1. orthorhombic barium monoferrite (Cmc21, No. 36): DFT-HSE06 computed least direct gap 4.69 eV, density 4.76 g/cm³, energy above competing phases -46 meV/atom [expt.: density = 4.806 g/cm³ (orthorhombic, X-ray density, XRD Rietveld refinement)]
2. RaGaAlO4 (P321): DFT-r2SCAN computed least direct gap 3.94 eV, computed band gap with spin-orbit coupling 3.84 eV
3. KTlFe2I8 (C2/m): r2SCAN+U+rVV10 computed least direct gap 1.48 eV, computed band gap with spin-orbit coupling 1.29 eV
4. triclinic NaTbP2S6 (P-1, No. 2): DFT-HSE06 (remark: 4f levels left out) computed least direct gap 3.61 eV
5. tetragonal K2PtNpO6 (I4/mmm, No. 139): DFT-HSE06 computed least direct gap 0.84 eV
6. BaMgSnS4 (Fdd2): DFT-HSE06 computed least direct gap 3.69 eV, computed band gap with spin-orbit coupling 3.66 eV, computed least direct gap with spin-orbit coupling 3.66 eV
7. scheelite-type barium tungsten oxide (I41/a, No. 88): DFT-HSE06 computed least direct gap 6.39 eV
8. K5MnH8 (Cmmm): DFT-HSE06 computed least direct gap 2.56 eV
9. orthorhombic aluminium selenide (Imm2, No. 44): DFT-HSE06 computed least direct gap 2.38 eV, computed band gap with spin-orbit coupling 2.38 eV [expt.: Al2Se3 (wurtzite, P63mc): band gap = 3.1 eV (298 K); Al2Se3 (α): band gap = 3.1 eV]
10. monoclinic Li3Mn4O8 (C2/m, No. 12): DFT-HSE06 computed least direct gap 2.98 eV
11. monoclinic Li5GaS4 (P21/m, No. 11): DFT-HSE06 computed least direct gap 4.18 eV, computed band gap with spin-orbit coupling 3.95 eV
12. LTO La2NiO4: GW (G₀W₀@r2SCAN) computed least direct gap 3.40 eV, computed band gap with spin-orbit coupling 3.00 eV, quasiparticle weight at valence top 0.72, quasiparticle weight at conduction bottom 0.80 [expt.: band gap = 4.0 eV (charge-transfer gap from optical and X-ray absorption spectra)]